| crystal | space group | case | lab value | theory | remark | result |
|---|---|---|---|---|---|---|
| Rb2V2HCl5 | #38 | - | - | r2SCAN+U+rVV10 | - | crystal density 3.13 g/cm^3; energy relative to the most stable decomposition products 23 meV atom⁻¹ |
| LiBGeO4 | #82 | at 1.5 GPa | - | DFT (PBEsol) | without LO-TO splitting | highest Γ-point phonon frequency 934 cm^-1 |
| Sn2Ge3O8 | #166 | - | - | r2SCAN meta-GGA | - | crystal density 4.75 g/cm^3; cohesive energy of the solid 4.77 eV/atom |
| delta-TiH2 | Fm-3m | +1% biaxial strain in the (001) plane | - | DFT (PBEsol) | - | ab-plane ρ × λ 12.00 10⁻¹⁶ Ω m²; product of resistivity and electron mean free path along the c direction 12.73 10⁻¹⁶ Ω m²; strain energy -0.850 meV atom⁻¹; average in-plane stress (tensile positive) -1.183 GPa |
| CaYOs2Si2 | #99 | - | - | DFT (PBE) | - | crystal density 7.85 g/cm^3; energy relative to the most stable decomposition products 50 meV atom⁻¹; cohesive energy of the solid 5.89 eV/atom; electronic density of states at the Fermi level N(EF) 0.73 per eV per atom |
| EuNiIr | #74 | - | - | r2SCAN+U | - | energy of the trivalent state relative to the divalent state 0.09 eV per ion; divalent-to-trivalent volume collapse 3.3 % |
| ScWRe2B2 | #189 | spin-paired calculation | - | r2SCAN meta-GGA | - | bulk modulus B0 286 GPa |
| BeCH4Br2 | Aem2 | - | - | r2SCAN+D3 | - | heat of formation -0.58 eV/atom |
| delafossite CuGaO2 | #166 | biaxially strained by -1% in the (0001) plane | unstrained CuGaO2 (R-3m): volume = 11.32 Å³/atom (diffraction) | PET-OMAD-S (machine-learned potential) | - | V/N 10.7 Å3/atom |
| O3-type NaCoO2 | - | - | - | DFT (PBEsol) | doubtful | theoretical smallest valence-to-conduction band gap at the same k-point 1.034 eV |
| SrCdSi2O6 | #15 | - | - | r2SCAN meta-GGA | - | net magnetization 0.00 μB per atom |
| CaC2-type BaC2 | - | - | - | HSE06 hybrid DFT | - | static εr 11.1 |